Calculated properties

formula & space group & system & functional & result & experiment \\
\hline
ordered W$_{0.5}$Mo$_{0.5}$S$_{2}$ & P-6m2 & - & PET-OMAD-S+D3(BJ) (machine-learned potential) & wavenumber of the lowest-lying optical phonon at the Brillouin zone centre (negative if imaginary) 37.19 cm^-1 & - \\
YGaN$_{2}$ & P-4m2 & - & PBE & wavenumber of the lowest-lying optical phonon at the Brillouin zone centre (negative if imaginary) 160.0 cm^-1; orientationally averaged electronic relative permittivity ε$_{r}$,∞ 7.132; n$_{∞}$ (orientational average) 2.671 & - \\
Ga2AlPSb2 & I-4m2 & - & PET-OMat-S (machine-learned potential) & wavenumber of the lowest-lying optical phonon at the Brillouin zone centre (negative if imaginary) 58.23 cm^-1; κ$_{l}$,avg (300 K) 16.87 W/m·K; κ$_{L}$ (⊥ c, 300 K) 18.74 W/m·K; lattice thermal conductivity (κ$_{xx}$ + κ$_{yy}$ + κ$_{zz}$)/3 at 300 K with one isotope per element 17.20 W/m·K & - \\
HfZrN2 & P4/mmm & - & r2SCAN & wavenumber of the lowest-lying optical phonon at the Brillouin zone centre (negative if imaginary) 175.3 cm^-1; phonon resistivity ρ$_{ph}$ perpendicular to c at T = 300 K 15.15 uOhm cm; 300 K lattice-scattering resistivity along c 14.91 uOhm cm; electron-phonon coupling constant λ 0.894; electron MFP at 300 K 4.554 nm & - \\
2H-MoSSe & P63mc & +1% biaxial strain in the (0001) plane & rev-vdW-DF2 & wavenumber of the lowest-lying optical phonon at the Brillouin zone centre (negative if imaginary) 27.27 cm^-1; κ$_{l}$,avg (300 K) 38.44 W/m·K; κ$_{L}$ (⊥ c, 300 K) 55.89 W/m·K; lattice thermal conductivity parallel to c (300 K) 3.537 W/m·K; lattice thermal conductivity (κ$_{xx}$ + κ$_{yy}$ + κ$_{zz}$)/3 at 300 K with one isotope per element 43.37 W/m·K & - \\
Li$_{3}$La & P4/mmm & - & PET-OMat-S (machine-learned potential) & wavenumber of the lowest-lying optical phonon at the Brillouin zone centre (negative if imaginary) -65.92 cm^-1 & - \\
Cd$_{2}$AsCl & P3m1 & +1% uniaxial strain along [0001] & PW91 & wavenumber of the lowest-lying optical phonon at the Brillouin zone centre (negative if imaginary) 32.76 cm^-1 & - \\
Ca2AsBr & R-3m & in the unit cell of Ca2AsI & PBEsol & wavenumber of the lowest-lying optical phonon at the Brillouin zone centre (negative if imaginary) 37.26 cm^-1; orientationally averaged electronic relative permittivity ε$_{r}$,∞ 5.891; n$_{∞}$ (orientational average) 2.427 & - \\
NiCuAl$_{2}$ & P4/mmm & - & PBEsol & wavenumber of the lowest-lying optical phonon at the Brillouin zone centre (negative if imaginary) 152.5 cm^-1 & - \\
Cd6S5Se & P3m1 & - & PET-MAD-S 1.6+D3(BJ) (machine-learned potential) & wavenumber of the lowest-lying optical phonon at the Brillouin zone centre (negative if imaginary) 21.87 cm^-1 & - \\
ordered Sc$_{0.5}$In$_{0.5}$N & P3m1 & - & PET-OMat-S+D3(BJ) (machine-learned potential) & wavenumber of the lowest-lying optical phonon at the Brillouin zone centre (negative if imaginary) 120.1 cm^-1; κ$_{l}$,avg (300 K) 59.58 W/m·K; κ$_{L}$ (⊥ c, 300 K) 67.26 W/m·K; lattice thermal conductivity parallel to c (300 K) 44.23 W/m·K; lattice thermal conductivity (κ$_{xx}$ + κ$_{yy}$ + κ$_{zz}$)/3 at 300 K with one isotope per element 59.89 W/m·K & - \\
CaF$_{2}$ & Fm-3m & -2% biaxial strain in the (001) plane & PBEsol & wavenumber of the lowest-lying optical phonon at the Brillouin zone centre (negative if imaginary) 271.2 cm^-1; κ$_{l}$,avg (300 K) 11.86 W/m·K; κ$_{L}$ (⊥ c, 300 K) 11.90 W/m·K; lattice thermal conductivity parallel to c (300 K) 11.78 W/m·K; lattice thermal conductivity (κ$_{xx}$ + κ$_{yy}$ + κ$_{zz}$)/3 at 300 K with one isotope per element 11.94 W/m·K & unstrained CaF2 (Fm-3m): thermal conductivity 9.71 W/(m K) (298 K), thermal conductivity 10 W/(m K) (300 K), thermal conductivity 9.7 W/(m K) (295 K, two-strip method) \\
NbW2 & I4/mmm & - & PBEsol & wavenumber of the lowest-lying optical phonon at the Brillouin zone centre (negative if imaginary) 158.1 cm^-1; phonon resistivity ρ$_{ph}$ perpendicular to c at T = 300 K 3.211 uOhm cm; 300 K lattice-scattering resistivity along c 3.850 uOhm cm; electron-phonon coupling constant λ 0.164; electron MFP at 300 K 28.65 nm & - \\
LiNiBC & P4/nmm & - & PBEsol & wavenumber of the lowest-lying optical phonon at the Brillouin zone centre (negative if imaginary) -75.50 cm^-1 & - \\
NbW$_{2}$CN$_{2}$ & P-6m2 & - & PET-OMat-S (machine-learned potential) & wavenumber of the lowest-lying optical phonon at the Brillouin zone centre (negative if imaginary) 138.4 cm^-1 & - \\
GaAs & - & -2.4% uniaxial strain along [110] & PET-OMAD-S (machine-learned potential) & wavenumber of the lowest-lying optical phonon at the Brillouin zone centre (negative if imaginary) 257.3 cm^-1 & - \\
AlB2 & P6/mmm & - & PET-OMAD-S (machine-learned potential) & wavenumber of the lowest-lying optical phonon at the Brillouin zone centre (negative if imaginary) 291.2 cm^-1 & - \\
hcp Ag & P6$_{3}$/mmc & at 3 GPa & EAM (force field) & wavenumber of the lowest-lying optical phonon at the Brillouin zone centre (negative if imaginary) 82.57 cm^-1 & - \\
HfZr$_{2}$CN$_{2}$ & P3m1 & - & PET-MAD-S 1.6 (machine-learned potential) & wavenumber of the lowest-lying optical phonon at the Brillouin zone centre (negative if imaginary) 114.5 cm^-1 & - \\
L11 PtCu & - & - & PBE & wavenumber of the lowest-lying optical phonon at the Brillouin zone centre (negative if imaginary) 100.8 cm^-1 & - \\
WSiC$_{2}$ & P-4m2 & - & PBEsol & wavenumber of the lowest-lying optical phonon at the Brillouin zone centre (negative if imaginary) 186.3 cm^-1 & - \\
W2Ge3 & I4/mmm & - & PBEsol & wavenumber of the lowest-lying optical phonon at the Brillouin zone centre (negative if imaginary) 90.49 cm^-1 & - \\
ordered Ta$_{0.5}$Nb$_{0.5}$C & P4/mmm & - & MACE-MPA-0 (machine-learned potential) & wavenumber of the lowest-lying optical phonon at the Brillouin zone centre (negative if imaginary) 139.9 cm^-1 & - \\
Ta$_{3}$Ru$_{2}$Al & P4/mmm & - & PBEsol & wavenumber of the lowest-lying optical phonon at the Brillouin zone centre (negative if imaginary) 72.70 cm^-1; phonon resistivity ρ$_{ph}$ perpendicular to c at T = 300 K 35.52 uOhm cm; 300 K lattice-scattering resistivity along c 127.9 uOhm cm; electron-phonon coupling constant λ 0.711; electron MFP at 300 K 4.195 nm & - \\